First-principles data

[HSE06 + spin-orbit coupling] ZnInGaTeSe3 (P1, #1), n-type conduction: Seebeck coefficient (1e+18 cm⁻³ doping, 600 K) = -362 μV K⁻¹, Seebeck coefficient (1e+19 cm⁻³ doping, 600 K) = -180 μV K⁻¹, Seebeck coefficient (1e+20 cm⁻³ doping, 600 K) = -81 μV K⁻¹
[DFT (r2SCAN)] Y4In5 (P63/mcm, #193): R at λ = 450 nm = 55 %, R at λ = 550 nm = 62 %, R at λ = 633 nm = 63 %, R at λ = 650 nm = 63 %
[r2SCAN+rVV10] F-43m InP (110) with a Pm-3m ScPd3 (100) overlayer: shortest interatomic distance across the interface = 2.29 angstrom, interfacial dipole energy = 0.21 eV
[r2SCAN+rVV10 with HSE06 band edges] Ta(110) on Y2Si2O7(110) (thortveitite structure): Schottky barrier to the conduction band = 1.74 eV
[DFT (PBEsol)] Zr2VSe6, substitutional Sb impurity at the Se site in a sheet, site fraction 1/24: mean density of states in a window of roughly ±0.4 eV centred on EF = 0.469 states/eV per atom, electron spin polarization in an energy window around EF = 59.86 %, total magnetization of the cell = 6.982 Bohr magnetons, maximum spin magnetic moment on a single atom = 1.509 Bohr magnetons
[DFT (r2SCAN)] ZrRu3Ga2 (P4/mmm, #123): DOS at the Fermi level = 0.55 per eV per atom
[PET-OMat-S (machine-learned potential)] ordered LaIn0.5Ga0.5(110) surface (Fm-3m, #225), thickness t = 16.2 Å: surface formation energy = 0.70 J m-2
[r2SCAN+U+rVV10] TlCuVCl5 (C2/c, #15): mh* along b = 5.4 mₑ, hole effective mass at 9 degrees from the direction perpendicular to the bc plane = 5.7 mₑ, effective hole mass along a direction tilted 9° from the c axis = 7.3 mₑ
[DFT (r2SCAN)] AgAu2 (Immm, #71), dilute Cm solute: heat of solution of Cm on Ag's site = -1.70 eV, heat of solution of Cm on Ag's site at saturation = 1.01 eV, change of volume by one atom of Cm on Ag's site = 12.5 Å³, binding energy of Cm on Ag's site with a vacancy = 0.37 eV
[HLE17] La3Rh7Au2 (C2/m, #12): mean density of states in a window of roughly ±0.4 eV centred on EF = 0.943 states/eV per atom
[DFT (PBEsol)] PdPtAgGa (I4/mmm, #139), +1% biaxial strain parallel to (001): lowest zone-centre optic mode frequency (negative when imaginary) = 82.25 cm-1
[PET-OMat-S+D3(BJ) (machine-learned potential)] chalcopyrite CuGaSe2 (I-42d, #122), +1.5% biaxial strain parallel to (110): lowest zone-centre optic mode frequency (negative when imaginary) = 56.01 cm-1
[r2SCAN+rVV10] ThMg2TlP2N (P4/nmm, #129): enthalpy of formation = -1.01 eV per atom
[GAM] TiRh3 (Pm-3m, #221) (remark: without LO-TO splitting): highest phonon wavenumber at q = 0 (without LO–TO splitting) = 235 cm-1
[r2SCAN + spin-orbit coupling] Co3Pd (P63/mmc): mL(Co) with spins along the c direction = 0.071 Bohr magnetons, Co orbital moment for magnetization along the a axis = 0.079 Bohr magnetons
[r2SCAN+rVV10] monolayer InSe in contact with CoSi2 (111): work of adhesion W_adh for rigid separation = 0.326 J m-2, vertical distance between the monolayer and the surface = 3.02 angstrom, contact work function = 5.11 eV, change in E_vac after adding the 2D layer = -0.373 eV
[DFT (r2SCAN)] Hf5Ge3N (P63/mcm, #193): R at λ = 450 nm = 44 %, R at λ = 550 nm = 48 %, R at λ = 633 nm = 45 %, R at λ = 650 nm = 45 %
[HSE06@PBE] ordered W0.75Mo0.25S1.75Se0.25 (Pm, #6), two-dimensional structure, 1-layer-thick film (remark: doubtful): conduction band minimum below the vacuum level = 3.50 eV
[r2SCAN with HSE06 band edges] Tb3ONSe2 (C2/m, #12), vacancy on the Tb sublattice, Wyckoff position 4i (0.19, 0, 0.68), at the chemical potential limit that most favours the defect: defect formation energy at the valence band maximum (q = +3) = 3.08 eV, defect formation energy at the valence band maximum (q = +2) = 3.44 eV, defect formation energy at the valence band maximum (q = +1) = 3.83 eV, defect formation energy at the valence band maximum (q = 0) = 5.21 eV, defect formation energy at the valence band maximum (q = -2) = 7.56 eV, defect formation energy at the valence band maximum (q = -3) = 9.00 eV
[r2SCAN+rVV10] Bi2SbTe (R-3m, #166): bulk elastic modulus = 57 GPa
[DFT (r2SCAN)] Y2Pt3AuAl4 (P-4m2, #115): (ρλ)_max (worst transport axis) = 25.4 ×10⁻¹⁶ Ω m²
[r2SCAN+rVV10] C16H13NO2 (P-1, #2): shortest H–O bond length = 0.99 angstrom, shortest C–H bond length = 1.08 angstrom, shortest C–O bond length = 1.24 angstrom, shortest C–N bond length = 1.35 angstrom, shortest C–C distance = 1.38 angstrom
[vdW-DF-cx] C15 HfCo2 (Fd-3m): net magnetic moment μ = 0.19 μ_B/atom
[DFT (PBEsol)] FeCoPtNi (P2/m, #10), +1% biaxial strain parallel to (100): net magnetic moment μ = 1.37 μ_B/atom [experiment: unstrained FeCoPtNi (alloy, Fm-3m): saturation moment per atom 1.452 μB (50 K, isothermal magnetization)]